Simulation summary

crystal & space group & case & method & remark & result & experiment \\
\hline
P4/nmm ThOSe(001) on Fm-3m BaO(100) & - & - & r2SCAN+rVV10 & - & work per unit area to separate the interface into two free surfaces 0.40 J m⁻²; minimum distance across the interface d_min 3.75 Å; interface dipole Δ 1.55 eV & - \\
fct CoPt & - & dilute Ag solute & r2SCAN & it replaces Co; with a chemical potential of -0.1 eV for the replaced atom & enthalpy of dissolution of the solute from its elemental form 0.73 eV & - \\
silicon lanthanum oxide glass (Si0.76La0.24O1.88) & - & - & r2SCAN+rVV10 & a learned potential made the glass & c_v (harmonic, 500 K) 0.692 kJ/(kg K); c_v (harmonic, 600 K) 0.731 kJ/(kg K) & - \\
NaVSe2 & #166 & - & r2SCAN & - & V local moment 1.90 μB; Se local moment -0.07 μB & - \\
CaLaRhGa & Amm2 & - & r2SCAN & - & single-crystal elastic constant C44 26.5 GPa; single-crystal elastic constant C55 19.3 GPa; single-crystal elastic constant C66 31.3 GPa & - \\
orthorhombic iron disulfide & - & P = 8 GPa & PBEsol & without LO-TO splitting & highest-frequency Γ mode without LO–TO splitting 510 cm⁻¹ & FeS2 (Pnnm) at ambient pressure: highest zone-centre phonon 455 cm⁻¹ (Raman scattering) \\
InBr2 (indium dibromide) & #52 & - & r2SCAN+SOC & - & spin splitting of the valence band 0.00 meV; coefficient α of the SOC-induced valence-band spin splitting 0.00 eV Å; CB spin splitting 0.00 meV; spin-splitting parameter α of the conduction band 0.00 eV Å & - \\
Te-Sb-Ge glass (34 at.% Sb and 31 at.% Ge, balance Te) & - & - & r2SCAN with HSE06's shift & a learned potential made the glass & index of refraction (n) for 1550 nm light 5.149 & - \\
Ba3As2O6 & #2 & - & r2SCAN & - & maximum polar LO phonon wavenumber 752 cm⁻¹ & - \\
LiNd2S3 & #71 & - & r2SCAN & 4f levels left out & calculated bandgap energy 0.00 eV & - \\
HfNb2Sb & #63 & - & r2SCAN & - & average volume per atom 20.1 Å³ per atom & - \\
Zn3Al2S6 & #146 & - & r2SCAN & - & mass density 3.22 g cm⁻³; energy above the convex hull of competing phases 25 meV per atom; atomization energy per atom 3.76 eV per atom & - \\
Ba2Sr7 & P-3m1 & (10-11) surface, 10.5 Å film & r2SCAN & - & work function φ 2.47 eV & - \\
BaSr2Zn4 & Immm & - & r2SCAN & - & n(Ba 5p) per atom summed over filled states 6.0; DOS-weighted average of E − E_F over occupied Ba 5p states -13.93 eV; n(Zn 3d) per atom summed over filled states 10; DOS-weighted average of E − E_F over occupied Zn 3d states -7.38 eV & - \\
AgTeSe3 & #12 & holes & r2SCAN+SOC & The undoped crystal's own electrons and holes change the coefficient by 10 μV/K or more up to 10²⁰ per cm³ at 300 K, up to 10²⁰ at 600 K and up to 10²¹ at 900 K, and the second set's often at heavier doping and lower temperature too. Those values, of which some even have their sign reversed, hang on the overlap, and on giving electrons and holes the same relaxation time. r2SCAN can close a real gap. HSE06 gives these bands a gap of 0.16 eV & Seebeck coefficient at 600 K and a carrier concentration of 1e+18 cm⁻³ -35 uV/K; Seebeck coefficient at 600 K and a carrier concentration of 1e+19 cm⁻³ -31 uV/K; Seebeck coefficient at 600 K and a carrier concentration of 1e+20 cm⁻³ 6 uV/K; Seebeck coefficient at 600 K and a carrier concentration of 1e+21 cm⁻³ 38 uV/K & - \\
(100)-oriented LaSnO surface & #129 & half a layer of LaSnO termination above LaSnO & r2SCAN & - & mean of the two principal surface stresses (tension positive) -0.7 N/m & - \\
LaCoZn & #187 & - & PBEsol & - & calculated bandgap energy 0.00 eV & - \\
Na2BaSr2Sn2 & #166 & - & r2SCAN & - & magnitude of C_Q(Ba) 15.3 MHz; highest ν_NQR(Ba) 7.66 MHz; electric field gradient (EFG) V_zz at strontium nuclei 0.086 ×10²¹ V/m²; asymmetry parameter η of the Sr EFG tensor 0.00; magnitude of C_Q(Sr) 0.633 MHz; highest ν_NQR(Sr) 0.106 MHz & - \\
Ni2Si (dinickel silicide) & #189 & (11-20)-oriented surface, 2 Ni termination above 3 Si & r2SCAN & - & work function φ 4.78 eV & Ni2Si (Pnma): work function 4.94 eV \\
cubic PrH2(111)/cubic GaP(111)B interface & - & - & r2SCAN+rVV10 with HSE06 band edges & this method failed a lab check: a barrier's change between two metals on one substrate; 4f levels left out & n-SBH 1.24 eV; p-SBH 0.973 eV & - \\
Rb2SrBr4 & #55 & - & HSE06 & - & calculated bandgap energy 5.46 eV & - \\
Al2Am6SiS14 & #143 & - & r2SCAN & - & E_above_hull 14 meV per atom; atomization energy per atom 4.58 eV per atom; mass density 6.51 g cm⁻³; DFT+SOC formation energy -1.708 eV per atom & - \\
RbKFe2I8 & #12 & - & HSE06 & - & calculated smallest direct gap 2.23 eV; calculated electronic band gap E_g with SOC included 2.08 eV & - \\
Hg2Ge2As3P & #5 & electrons & HSE06+SOC & - & Seebeck coefficient at 300 K and a carrier concentration of 1e+18 cm⁻³ -95 uV/K; Seebeck coefficient at 300 K and a carrier concentration of 1e+19 cm⁻³ -32 uV/K & - \\
tetragonal thallium indium diselenide & - & - & strained cells' levels (r2SCAN, without spin-orbit coupling) & - & deformation potential constant for holes 4.1 eV & - \\
Hf3TaBi2P2 & #156 & - & HSE06 & - & E_form -0.77 eV per atom & - \\
V4CuAlC2 & #187 & - & r2SCAN & - & plasma frequency 2.97 eV; root mean square (RMS) electron velocity on the Fermi surface 2.57 ×10⁵ m/s; λ × ρ_0 15.2 ×10⁻¹⁶ Ω m²; minimum plasma energy ħω_p 1.98 eV; ω_p,max 3.35 eV; ρλ product along the best axis 11.6 ×10⁻¹⁶ Ω m² & - \\
ZrAuZn2 & #63 & - & r2SCAN+rVV10+SOC & - & electronic density of states near the Fermi level (within about 0.4 eV) 0.435 states/eV per atom & - \\
RbCu2ICl2 & #11 & - & r2SCAN+rVV10 & - & electron effective mass along a direction 6° from [100] 0.35 m0; electron effective mass along [010] 0.44 m0; electron effective mass m_e* at 6° from the (001) normal 0.52 m0 & - \\
ZrCo6Si6 & #191 & - & r2SCAN & - & magnetic moment per atom 0.00 μB per atom & - \\
Ba4Cu & #221 & in the unit cell of Ba4Pt & HSE06 & - & lowest q = 0 optical phonon frequency ν_opt (minus sign if imaginary) 40.29 cm⁻¹ & - \\
chalcopyrite GaAlP2 & - & - & r2SCAN+SOC & - & undoped conductivity σ along lattice vector a divided by scattering time τ at 900 K 0.00010 ×10¹⁸ per Ω m s; σ_cc/τ at zero doping and T = 900 K 0.00010 ×10¹⁸ per Ω m s & - \\